[WC] Cd3Mg2STe4(0 1 0) slab (Cm, monoclinic), 9.0 Å slab: calculated smallest direct gap = 1.819 eV
[TPSS] thortveitite-type Sc2Ge2O7 (C2/m), +0.75% biaxial strain in the (100) plane: calculated smallest direct gap = 4.730 eV
[DD-RSH-CAM] GaZnAsS (R3m, rhombohedral), (0001) in-plane biaxial strain of +1.5%: calculated smallest direct gap = 1.986 eV
[SCAN+rVV10] Mo3S2Se4 (Cm, monoclinic): calculated smallest direct gap = 1.556 eV
[HSE06] Al2Ag2Se2TeS (P1, triclinic), under 2 GPa pressure: calculated smallest direct gap = 2.421 eV
[ωB97X] ZrO2 (Pca21, orthorhombic), +2.4% [001]/[010] shear strain: calculated smallest direct gap = 10.89 eV [measured: unstrained ZrO2 (monoclinic, P21/c): smallest direct gap 5.3 eV (electron energy loss spectroscopy)]
[r2SCAN] HgCd3S4 (R-3m, rhombohedral) (remark: doubtful: the gap is so narrow that the bands may be crossed or inverted): calculated smallest direct gap = 0.062 eV
[HSE06+D3(BJ)] CdSn2O3 (Pmn21, orthorhombic), in the Sn2MgO3 lattice: calculated smallest direct gap = 1.339 eV
[HSE06+D3(BJ)] HfZr2S4Se2 (P-3m1): calculated smallest direct gap = 1.980 eV, hole mass (harmonic mean over directions) = 0.380 m_e
[GW (G0W0 from r²SCAN)] TiCdNa2O4(1 0 0) slab (I-4, tetragonal), 7.6 Å slab: calculated smallest direct gap = 4.682 eV
[HSE06] CuBiO2 (R-3m, rhombohedral): calculated smallest direct gap = 2.993 eV, hole mass (harmonic mean over directions) = 1.313 m_e, shear modulus (Hill average) = 24.47 GPa, Young's modulus (Hill average) = 68.32 GPa, elastic constant C11 = 146.9 GPa, elastic constant C12 = 70.04 GPa
[HSE06] Zn3Se2Te (Imm2): calculated smallest direct gap = 1.993 eV
[HSE06] MgCdTe2 (R3m), (11-20) surface, 4.6 Å film: calculated smallest direct gap = 3.166 eV
[LDA+SOC] RuVLiSi (F-43m, cubic), in the LiTaRuSi lattice (remark: doubtful: the gap is so narrow that the bands may be crossed or inverted): calculated smallest direct gap = 0.766 eV
[r2SCAN] KCsTeSe (P3m1, trigonal): calculated smallest direct gap = 1.198 eV
[sX-LDA] AlNbO4 (Cmcm): calculated smallest direct gap = 5.133 eV
[PBEsol] GaAl6P4As3 (R3m, rhombohedral), (0001) in-plane biaxial strain of +1.6%: calculated smallest direct gap = 1.465 eV
[HSE06] Mg2AgInSe4 (I-42m), +0.75% biaxial strain in the (100) plane: calculated smallest direct gap = 2.132 eV, energy relative to the unstrained cell = 0.421 meV/atom, mean in-plane stress, positive in tension = 0.328 GPa
[MS0] PtSnSe4 (Imma, orthorhombic): calculated smallest direct gap = 0.734 eV
[LDA] Zn2HgMgSe4 (R3m, rhombohedral), in the MgHgZn2S4 lattice: calculated smallest direct gap = 0.605 eV
[HSE06] LiNaTe(0 1 0) slab (Pnma, orthorhombic), 11.4 Å slab: calculated smallest direct gap = 2.850 eV
[SCAN] Tl2MgCl4 (C2/m, monoclinic): calculated smallest direct gap = 4.131 eV
[HSE06] HfSiGe2O8 (P2/m, monoclinic): calculated smallest direct gap = 3.687 eV
[DD-RSH-CAM] Zn5SSe4 (R3m), -2.4% biaxial strain in the (11-20) plane: calculated smallest direct gap = 2.954 eV [measured: ZnS0.2Se0.8 (P63mc): band gap 2.84 eV (nanostructure, UV-vis absorption edge)]
[evGW0@r²SCAN] C12H24N2S2 (P-1, triclinic), under 3 GPa pressure: calculated smallest direct gap = 4.485 eV
[r2SCAN] TiSi4C5 (Imm2, orthorhombic): calculated smallest direct gap = 1.530 eV
[LDA] YScAlN3 (Imm2): calculated smallest direct gap = 1.011 eV
[DD-RSH-CAM] wurtzite GaP (P63mc, hexagonal), +1.6% strain along [11-20], no Poisson relaxation: calculated smallest direct gap = 2.029 eV [measured: GaP (wurtzite, P63mc): band gap 2.13 eV (nanostructure, 4 K)]
[r2SCAN] AlCuSe2 (P42/m, tetragonal): calculated smallest direct gap = 3.155 eV [measured: AlCuSe2 (chalcopyrite, I-42d): band gap 2.65 eV (110 K)]
[DD-r²SCANH] Ta2O5 (Cmmm, orthorhombic), under 3 GPa pressure: calculated smallest direct gap = 5.025 eV [measured: Ta2O5 (Amm2) at ambient pressure: band gap 4.0 eV (powder, diffuse reflectance)]
[evGW0@PBEsol] PPbF7 (P-1, triclinic): calculated smallest direct gap = 9.019 eV
[HSE06] TiNaKF6 (P312, trigonal), (10-10) in-plane biaxial strain of +3%: calculated smallest direct gap = 7.291 eV